{"compound": "YCo9Si4", "space_group": "I4/mcm, #140", "lab value": "saturation moment per atom = 0.1143 μB (polycrystal, 2 K, magnetisation)", "method": "r2SCAN with spin–orbit coupling", "spin part of the magnetisation [T]": 0.69}